DFT results

Crystal & Symmetry & System & Functional & Remark & Result & experiment \\
\hline
Li3Cu & Fm-3m & - & r2SCAN & - & theoretical density 2.32 g cm⁻³; formation energy ΔEcp relative to the most competing phases 77 meV per atom; cohesive energy (E_coh) 2.10 eV/atom; electronic density of states at the Fermi level N(EF) 0.35 per eV per atom & - \\
molybdenum dihydride & I4/mmm & with the lattice vectors of TiH2 & PET-MAD-S 1.6 (machine-learned potential) & doubtful: it relaxed to a cell whose proportions differ from the given one's by over 8% & Voigt–Reuss–Hill shear modulus 111.6 GPa; E_Hill 278.7 GPa; C11 338.7 GPa; C12 95.76 GPa; C13 119.5 GPa; C33 316.8 GPa & - \\
ScAl7N8 & Cm & - & PBEsol & - & volume 10.9 Å3/atom & - \\
CuRhS4 & P21/c & - & r2SCAN & - & magnetic moment 0.00 μ_B/atom & - \\
rutile rhodium dioxide & - & - & PET-OMAD-S (machine-learned potential) & - & minimum optical phonon frequency ω_min at the Γ point (imaginary modes negative) 102.4 cm^-1 & - \\
AlGeSe & R-3m & gap: own, wavelength: 589, thickness: 500 & r2SCAN with independent particles and r2SCAN's gap, where absorption reaches 1 per μm & - & threshold energy hν for an absorption coefficient of 1 per micron 1.76 eV & - \\
ordered Sn0.25Si0.75C & P-43m & - & PBE & - & hole effective mass (harmonic mean over directions) 0.610 m_e & - \\
MnPt2Zn & I4/mmm & - & PBE & - & volume 14.7 Å3/atom & - \\
ruthenium aluminide & Pm-3m & with the lattice vectors of RuSi & r2SCAN & - & DOS near EF (about ±0.2 eV) 0.677 states/eV per atom; mean magnitude of the group velocity on the Fermi surface 6.347 10⁵ m/s; intraband plasma frequency ωp (isotropic average) 8.470 eV; ⟨ρλ⟩ (orientational average) 5.358 10⁻¹⁶ Ω m² & - \\
sinoite (disilicon dinitride oxide) & - & at a pressure of 3 GPa & PET-OMat-S (machine-learned potential) & - & volume 11.9 Å3/atom & Si2N2O (Cmc21) at ambient pressure: volume 11.81 Å³/atom (diffraction) \\
B19 AuCd & Pmma & - & PET-OMAD-S (machine-learned potential) & - & Voigt–Reuss–Hill shear modulus 23.99 GPa; E_Hill 67.06 GPa; Γ-point frequency of the computational cell's topmost phonon branch 153.8 cm^-1; Poisson's ratio (Voigt–Reuss–Hill average) 0.397; polycrystalline longitudinal sound velocity 3.155 km/s; polycrystalline transverse sound velocity 1.302 km/s & - \\
KLi2Sb & Pmmn & - & HSE06 & - & calculated band gap Eg 1.48 eV & - \\